With DFT-r2SCAN, we obtain for the Mg-Co-Ga compound MgCoGa (Pmmm) a CIE 1976 lightness of 78, a CIE a* of 1, a CIELAB b* of 9 and a C* of 9.
Calculations on CsLaTiO4 (cesium lanthanum titanium oxide) (P21/m) with DFT-r2SCAN yield a formation energy per atom of -3.15 eV/atom.
With DFT-r2SCAN, we obtain for Ir7Si (iridium silicide) (Fm-3m) a real part of the dielectric function at 633 nm of -8.5 and an imaginary permittivity ε″ at 633 nm of 35.
With DFT-PBEsol, we obtain for the Ag-Pd-Al compound AgPdAl2 (Fm-3m) a min. optical phonon freq. at Γ (imag. as negative) of 104.4 cm-1, an e-ph coupling constant of 0.344 and an electron MFP at 300 K of 16.26 nm.
With DFT-r2SCAN, we obtain for the Sr-Rh-Pd-Sn compound Sr2RhPd3Sn4 (P-4m2) a CIE 1976 lightness of 82, a CIE a* of 1, a CIELAB b* of 13 and a C* of 13.
Calculations on KLa2NbO6 (potassium lanthanum niobium oxide) (P21/c) with DFT-HSE06 (remark: without LO-TO splitting) yield an ω_max(Γ) of 737 cm-1.
Calculations on K on Ba's site in Ba2GeO4 (P21/c) (site 4e at 0.32 0.66 0.58) with r2SCAN with HSE06 band edges yield a (0/-) acceptor level above the valence band of 1.28 eV and a (0/-) acceptor level below the conduction band of 4.54 eV.
Calculations on As2Te3 (C2/m) with rVV10 yield a compression modulus of 39 GPa. Measurements on As2Te3 (R-3m) find a bulk modulus of 37 GPa (295 K, synchrotron powder XRD in a diamond anvil cell).
With DFT-r2SCAN, we obtain for La2ScCrSe6 (P21/c) a B/G ratio of 2.02, a speed of longitudinal sound waves of 4.46 km/s, a sound velocity v_T (shear mode) of 2.44 km/s, a Debye velocity of 2.72 km/s, a Debye temperature of 278 K and a glass limit of κ_lat of 0.61 W/m-K.
Calculations on C26H18N6O12 (P-1) with r2SCAN+rVV10 yield an electron effective mass of 11.00 m_0.
Calculations on LaMn2O12Sr3W2 (P21) with r2SCAN+U yield an EFG V_zz (La) of -9.05 ×10²¹ V/m², an EFG asymmetry parameter η at the La site of 0.71, an absolute value of the nuclear quadrupole coupling constant of lanthanum of 45.1 MHz and a highest La NQR frequency of 9.14 MHz.
With DFT-HSE06, we obtain for EuGe2I6 (C2/m) a calculated bandgap energy of 2.24 eV.